{"compound": "Al3Sn(BO3)4", "space_group": "R32", "method": "r²SCAN", "remark": "without LO-TO splitting", "top optical phonon [cm-1]": 1330}
{"compound": "In3SbAs2", "space_group": "I-4m2", "method": "GGA-PBEsol", "remark": "without LO-TO splitting", "top optical phonon [cm-1]": 203}
{"compound": "CuAg3Si2Se6", "space_group": "P1", "system": "1.5 GPa", "method": "HSE", "remark": "without LO-TO splitting", "top optical phonon [cm-1]": 473}
{"compound": "Ti2SiMoC4", "space_group": "P3m1", "method": "r²SCAN", "remark": "without LO-TO splitting", "top optical phonon [cm-1]": 769}
{"compound": "Li2PdH6", "space_group": "Fm-3m", "method": "PET-OMAD-S (machine-learned potential)", "remark": "without LO-TO splitting", "top optical phonon [cm-1]": 1991}
{"compound": "ScRhZn4", "space_group": "F-43m", "method": "BLYP", "remark": "without LO-TO splitting", "top optical phonon [cm-1]": 328}
{"compound": "Co2HfGa", "space_group": "P4/mmm", "system": "-3% biaxial strain in the (001) plane", "method": "r²SCAN", "remark": "without LO-TO splitting", "top optical phonon [cm-1]": 262}
{"compound": "Be2(BO3)F", "space_group": "R32", "method": "r²SCAN", "remark": "without LO-TO splitting", "top optical phonon [cm-1]": 1312}
{"compound": "SrCaHgP2", "space_group": "Cmc2_1", "method": "PET-MAD-S 1.6 (machine-learned potential)", "remark": "without LO-TO splitting", "top optical phonon [cm-1]": 276}
{"compound": "CaInSeS", "space_group": "R3m", "method": "SevenNet-0 (machine-learned potential)", "remark": "without LO-TO splitting", "top optical phonon [cm-1]": 209}
{"compound": "TiPd7", "space_group": "I4/mmm", "system": "biaxially strained by -1.2% in the (100) plane", "method": "PET-OMAD-S (machine-learned potential)", "remark": "without LO-TO splitting", "top optical phonon [cm-1]": 242}
{"compound": "CoNi5", "space_group": "P4/mmm", "system": "+0.8% uniaxial strain along [110]", "method": "MACE-MPA-0 (machine-learned potential)", "remark": "without LO-TO splitting", "top optical phonon [cm-1]": 264}
{"compound": "PbAuF5", "space_group": "P-1", "method": "SevenNet-0 (machine-learned potential)", "remark": "doubtful: it relaxed to a cell whose proportions differ from the given one's by over 8%; without LO-TO splitting", "top optical phonon [cm-1]": 488}
{"compound": "K3ErV2O8", "space_group": "P-3m1", "method": "r²SCAN", "remark": "without LO-TO splitting", "top optical phonon [cm-1]": 967}
{"compound": "Ca2MgNAs", "space_group": "P4/mmm", "method": "r²SCAN", "remark": "without LO-TO splitting", "top optical phonon [cm-1]": 554}
{"compound": "CsRb2MgBr5", "space_group": "Immm", "system": "biaxially strained by +1.5% in the (100) plane", "method": "GGA-PBEsol", "remark": "without LO-TO splitting", "top optical phonon [cm-1]": 254}
{"compound": "Na2CdGeSe4", "space_group": "I-42m", "method": "r²SCAN", "remark": "without LO-TO splitting", "top optical phonon [cm-1]": 278}
{"compound": "MgCd3SeTe3", "space_group": "P3m1", "system": "+1.5% uniaxial strain parallel to [11-20]", "method": "HSE", "remark": "without LO-TO splitting", "top optical phonon [cm-1]": 262}
{"compound": "Sr2GeO4", "space_group": "P21/c", "method": "HSE", "remark": "without LO-TO splitting", "top optical phonon [cm-1]": 809}
{"compound": "SrCu2Sb2", "space_group": "P4/nmm", "method": "r²SCAN", "remark": "without LO-TO splitting", "top optical phonon [cm-1]": 191}
{"compound": "B2 VFe", "method": "GGA-PBEsol", "remark": "without LO-TO splitting", "top optical phonon [cm-1]": 212}
{"compound": "Ti3PtS8", "space_group": "R-3m", "method": "PET-OMat-S+D3(BJ) (machine-learned potential)", "remark": "without LO-TO splitting", "top optical phonon [cm-1]": 382}
{"compound": "YTlGeI6", "space_group": "P312", "method": "GGA-PBEsol", "remark": "without LO-TO splitting", "top optical phonon [cm-1]": 172}
{"compound": "InAlN2", "space_group": "P3m1", "method": "GGA-PBEsol", "remark": "without LO-TO splitting", "top optical phonon [cm-1]": 707}
{"compound": "CaP", "space_group": "P-62m", "method": "r²SCAN", "remark": "without LO-TO splitting", "top optical phonon [cm-1]": 437}
{"compound": "Hf2NbWC4", "space_group": "C2/m", "method": "MACE-MPA-0 (machine-learned potential)", "remark": "without LO-TO splitting", "top optical phonon [cm-1]": 663}
{"compound": "Ba3Ge4P6", "space_group": "P2_1/m", "method": "r²SCAN+rVV10", "remark": "has imaginary modes; without LO-TO splitting", "top optical phonon [cm-1]": 376}
{"compound": "AgScO2", "space_group": "P6_3/mmc", "method": "r²SCAN", "remark": "without LO-TO splitting", "top optical phonon [cm-1]": 674}
{"compound": "Zn2PdNi", "space_group": "P4/mmm", "method": "GGA-PBEsol", "remark": "without LO-TO splitting", "top optical phonon [cm-1]": 249}
{"compound": "TiSiC2", "space_group": "R3m", "method": "GGA-PBEsol", "remark": "without LO-TO splitting", "top optical phonon [cm-1]": 755}
{"compound": "zinc-blende GaN", "lab value": "highest zone-centre phonon = 552 cm⁻¹", "method": "AM05", "remark": "without LO-TO splitting", "top optical phonon [cm-1]": 535}
{"compound": "L12 Ni3Ge", "space_group": "Pm-3m", "method": "vdW-DF-cx", "remark": "without LO-TO splitting", "top optical phonon [cm-1]": 293}